corundum-type Ti2O3 (space group R-3c) / DFT (PBEsol) / volume: 10.2 Å³/atom; vs expt.: volume 10.44 Å³/atom (diffraction)
CdGe0.625Si0.375P2 (space group I-42d), randomly substituted solid solution / DFT (r2SCAN) / volume: 22.0 Å³/atom
NbNO (space group I41md) / r2SCAN+rVV10 / volume: 13.1 Å³/atom; vs expt.: NbNO (P21/c): volume 10.65 Å³/atom (diffraction)
Rb2BaInSb2 (space group Pmc21) / r2SCAN+rVV10 / volume: 39.0 Å³/atom
SnIn2Se (space group I-42d) / r2SCAN+rVV10 / volume: 32.6 Å³/atom
Ga3Al2P4As (space group R3m), +1.5% biaxial strain in the (0001) plane / PET-OMat-S+D3(BJ) (machine-learned potential) / volume: 21.2 Å³/atom
Y2Rh5SnSi2 (space group P4/mbm) / DFT (r2SCAN) / volume: 16.7 Å³/atom
C4H5BrN2O (space group P-1) / PET-MAD-S 1.6+D3(BJ) (machine-learned potential) / volume: 10.8 Å³/atom; vs expt.: volume 11.53 Å³/atom (293 K, diffraction)
LiKSiAs2 (space group C2/m) / DFT (r2SCAN) / volume: 23.3 Å³/atom
SnCdBe4S6 (space group P2/m) / DFT (PBEsol) / volume: 15.0 Å³/atom
MgTe (space group P-3m1) / r2SCAN+rVV10 / volume: 30.7 Å³/atom; vs expt.: MgTe (P63mc): volume 32.42 Å³/atom (diffraction)
T-NbYO4 / PET-MAD-S 1.6 (machine-learned potential) / volume: 12.4 Å³/atom; vs expt.: NbYO4 (C2/c): volume 12.22 Å³/atom (diffraction)
TiV3O7 (space group P1), randomly substituted solid solution / r2SCAN+U / volume: 10.3 Å³/atom
YPSe3S (space group P-1) / r2SCAN+rVV10 / volume: 26.1 Å³/atom
Al2Ag6Mg (space group P42/mnm) / DFT (r2SCAN) / volume: 16.8 Å³/atom
LiScSi2O6 (space group C2/c) / rigid-ion Morse (force field) / volume: 11.1 Å³/atom; vs expt.: volume 11.01 Å³/atom (diffraction)
Ru4Sc4Ba (space group Pmmn) / DFT (r2SCAN) / volume: 20.4 Å³/atom
Sn6Au3Pd (space group P3m1) / DFT (PBEsol) / volume: 23.1 Å³/atom
C28H20F4N6 (space group P21/m) / DFT-LDA / volume: 9.4 Å³/atom; vs expt.: volume 10.41 Å³/atom (300 K, diffraction)
B-type Sc2O3, at 1.5 GPa / r2SCAN+D3(BJ) / volume: 10.9 Å³/atom; vs expt.: Sc2O3 (Ia-3) at ambient pressure: volume 11.80 Å³/atom (diffraction)
Th7Rh3 (space group P63mc) / DFT (r2SCAN) / volume: 27.3 Å³/atom; vs expt.: volume 27.40 Å³/atom (diffraction)
AuGeSi (space group Pmm2) / DFT (r2SCAN) / volume: 22.6 Å³/atom
SnCuRhTi (space group F-43m) / MACE-MPA-0 (machine-learned potential) / volume: 15.8 Å³/atom
SnAl4SiS2 (space group I-4) / PET-OMat-S (machine-learned potential) / volume: 23.7 Å³/atom